{"compound": "Sc3ZrO", "space_group": "C2/m", "method": "r²SCAN", "cell volume per atom [Å³/atom]": 18.9}
{"compound": "Cd5SSe4", "space_group": "#82", "method": "Stillinger-Weber (force field)", "cell volume per atom [Å³/atom]": 27.1}
{"compound": "CoRhAl2 intermetallic", "space_group": "#123", "method": "r²SCAN", "cell volume per atom [Å³/atom]": 12.5}
{"compound": "lithium magnesium zinc telluride LiMg11Zn4Te16", "space_group": "#121", "method": "r²SCAN", "cell volume per atom [Å³/atom]": 32.3}
{"compound": "ScZrTi", "space_group": "P-6m2", "method": "r²SCAN", "cell volume per atom [Å³/atom]": 21.4}
{"compound": "CuAl2AsS2", "space_group": "#119", "method": "PET-OMAD-S (machine-learned potential)", "cell volume per atom [Å³/atom]": 19.5}
{"compound": "HoIr2", "space_group": "Fd-3m", "method": "optB88-vdW", "cell volume per atom [Å³/atom]": 18.0, "expt.": "volume 17.51 Å³/atom (diffraction)"}
{"compound": "KIn3CrMo11S12", "space_group": "#1", "method": "r²SCAN+rVV10", "cell volume per atom [Å³/atom]": 20.0}
{"compound": "hexagonal perovskite Ba5Nb4O15", "method": "r²SCAN", "cell volume per atom [Å³/atom]": 14.4, "expt.": "volume 14.28 Å³/atom (298 K, diffraction)"}
{"compound": "tin zinc selenide SnZn4Se5", "space_group": "#82", "method": "r²SCAN+SOC", "cell volume per atom [Å³/atom]": 25.2}
{"compound": "nine-layer rhombohedral BaRuO3", "system": "+2% biaxial strain parallel to (0001)", "method": "SevenNet-0 (machine-learned potential)", "cell volume per atom [Å³/atom]": 14.7, "expt.": "unstrained BaRuO3 (R-3m): volume 13.78 Å³/atom (diffraction)"}
{"compound": "TiIrCu4 intermetallic", "space_group": "#216", "method": "GGA-PBEsol", "cell volume per atom [Å³/atom]": 12.3}
{"compound": "zinc aluminum selenide ZnAl2Se4", "space_group": "#74", "method": "r²SCAN", "cell volume per atom [Å³/atom]": 21.4, "expt.": "ZnAl2Se4 (I-4): volume 23.58 Å³/atom (diffraction)"}
{"compound": "calcium zirconium nitride CaZrN2", "space_group": "#166", "method": "HSE", "cell volume per atom [Å³/atom]": 13.2}
{"compound": "magnesium cobalt carbide MgCoC", "space_group": "#10", "method": "r²SCAN", "cell volume per atom [Å³/atom]": 14.9}
{"compound": "SrCu4Sb2", "space_group": "R-3m", "method": "rev-vdW-DF2", "cell volume per atom [Å³/atom]": 19.5}
{"compound": "potassium rhenium oxide KReO4", "space_group": "#88", "method": "r²SCAN+rVV10", "cell volume per atom [Å³/atom]": 16.3, "expt.": "volume 16.92 Å³/atom (diffraction)"}
{"compound": "Mg2RuH6", "space_group": "Fm-3m", "system": "-1% uniaxial strain along [111]", "method": "r²SCAN", "cell volume per atom [Å³/atom]": 7.9}
{"compound": "TiSb3P", "space_group": "Pm", "system": "+3% uniaxial strain along [010]", "method": "LDA", "cell volume per atom [Å³/atom]": 23.0}
{"compound": "nickel boride NiB4", "space_group": "#166", "method": "HISS+SOC", "cell volume per atom [Å³/atom]": 7.1}
{"compound": "europium aluminum sulfide EuAl4S7", "space_group": "#31", "method": "r²SCAN", "cell volume per atom [Å³/atom]": 23.2}
{"compound": "BaAu2 intermetallic", "space_group": "#65", "method": "GGA-PBEsol", "cell volume per atom [Å³/atom]": 27.2, "expt.": "BaAu2 (P6/mmm): volume 27.44 Å³/atom (diffraction)"}
{"compound": "niobium oxide NbO", "space_group": "#221", "method": "r²SCAN+rVV10", "cell volume per atom [Å³/atom]": 12.4, "expt.": "volume 12.44 Å³/atom (diffraction)"}
{"compound": "Li4CuAsBrCl", "space_group": "#44", "method": "HSE", "cell volume per atom [Å³/atom]": 22.4}
{"compound": "La2Pd4Ge3Bi", "space_group": "#115", "method": "r²SCAN", "cell volume per atom [Å³/atom]": 20.8}
{"compound": "cubic HfV2O7", "space_group": "#205", "method": "r²SCAN+U+rVV10", "cell volume per atom [Å³/atom]": 17.3, "expt.": "volume 16.77 Å³/atom (diffraction)"}
{"compound": "osmium aluminum indium oxide Os2AlInO8", "space_group": "#2", "method": "r²SCAN", "remark": "doubtful", "cell volume per atom [Å³/atom]": 10.8}
{"compound": "Mn2CrTaO6", "space_group": "R3", "method": "r²SCAN+U", "cell volume per atom [Å³/atom]": 10.9}
{"compound": "Mg14ZnVO16", "space_group": "Pmmm", "method": "r²SCAN+U", "cell volume per atom [Å³/atom]": 9.4}
{"compound": "yttrium germanide YGe2", "space_group": "#141", "system": "+1% biaxial strain parallel to (001)", "method": "PET-OMat-S (machine-learned potential)", "cell volume per atom [Å³/atom]": 22.3}
{"compound": "MgPdAu6 intermetallic", "space_group": "#139", "method": "EAM (force field)", "cell volume per atom [Å³/atom]": 17.0}
{"compound": "SnH2F2", "space_group": "C2/c", "method": "PET-MAD-S 1.6+D3(BJ) (machine-learned potential)", "remark": "doubtful: it relaxed to a cell whose proportions differ from the given one's by over 8%", "cell volume per atom [Å³/atom]": 13.8}